Calculated properties

Q: What does r2SCAN give for La2Fe2O3S2 (I4/mmm)?
A: The D_calc is 5.70 g cm⁻³, the E_hull (compound itself excluded from the hull) is 35 meV atom⁻¹ and the cohesive energy is 5.85 eV per atom.

Q: What does r2SCAN give for NiAs-type MgS (P6_3/mmc)?
A: The magnetic moment per atom is 0.0 Bohr magnetons per atom.

Q: What does r2SCAN give for LiCuGa (P63/mmc)?
A: The D_calc is 5.74 g cm⁻³, the E_hull (compound itself excluded from the hull) is 37 meV atom⁻¹, the cohesive energy is 3.00 eV per atom and the density of states at the Fermi level is 0.26 per eV per atom.

Experimentally, unstrained PtAl2 (Fm-3m) has a volume of 17.20 Å³/atom (diffraction).
Q: What does SevenNet-l3i5 (machine-learned potential) give for fluorite-type PtAl2 ((110) in-plane biaxial strain of +1.6%)?
A: The atomic volume is 18 Å3/atom.

Q: What does r2SCAN+rVV10, averaged at 300 K give for ZrGeTe3Se (Pmn2_1)?
A: The average effective mass of holes is 0.93 m₀.

Task: estimate the r2SCAN+rVV10 result for TaSiI4Cl4 (Pm).
Answer: formation energy -1.0 eV per atom

Q: What does r2SCAN give for Li3FeN2 (Cm)?
A: The D_calc is 3.19 g cm⁻³ and the cohesive energy is 3.71 eV per atom.

Q: What does PBE give for a (100) slab of AcSb (Fm-3m)?
A: The WF is 3.7 eV.